zinc-blende GaAs in F-43m | PBEsol | linear CTE α_avg (300 K) 6.215 ppm/K | Grüneisen parameter at room temperature 0.754 | constant-pressure heat capacity at room temperature 46.70 J/(mol K) | 298.15 K entropy 66.04 J/(mol K); vs observed: linear thermal expansion coefficient 5.7 10⁻⁶/K (zincblende), Grüneisen parameter 0.72 (298 K), heat capacity 50.6 J/(mol K) (zincblende, 300 K), standard entropy 64.26 J/(mol K) (298 K)
alpha-Li2O | PBEsol | linear CTE α_avg (300 K) 18.93 ppm/K | Grüneisen parameter at room temperature 1.337 | constant-pressure heat capacity at room temperature 53.40 J/(mol K) | 298.15 K entropy 36.09 J/(mol K); vs observed: linear thermal expansion coefficient 33.6 10⁻⁶/K (300 to 1280 K, mean linear coefficient), heat capacity 54.1 J/(mol K) (298 K), standard entropy 38 J/(mol K) (cubic)
Zr5GeSb3 in No. 193 | PBEsol, quasi-harmonic to first order, at constant pressure, with the electrons' part, if any | C_p at room temperature (PBEsol) 219.6 J/(mol K)
Li3Fe5Mo2O10 in No. 2 | PET-OMat, harmonic, at constant volume, on a structure that the potential relaxed and DFT didn't | MLIP harmonic C_V(298 K) 412 J/(mol K)
rhombohedral KNbO3 in No. 160 | PBEsol | linear CTE α_avg (300 K) 4.468 ppm/K | Grüneisen parameter at room temperature 0.698 | constant-pressure heat capacity at room temperature 100.60 J/(mol K) | 298.15 K entropy 103.75 J/(mol K); vs observed: KNbO3 (orthorhombic, Amm2): linear thermal expansion coefficient 5 10⁻⁶/K (293 to 473 K, mean linear, averaged over directions)
TmZn2 in Imma | r2SCAN, quasi-harmonic to first order, at constant pressure, with the electrons' part, if any | constant-pressure heat capacity C_p at room temperature computed with the r2SCAN functional 75.0 J/(mol K)
ordered Cd0.5Zn0.5Se in No. 156 | PET-OMAD-S (machine-learned potential) | 298.15 K entropy 80.48 J/(mol K)
ZnBeSi2O6 in C222 | PBEsol, quasi-harmonic to first order, at constant pressure | C_p at room temperature (PBEsol) 160 J/(mol K)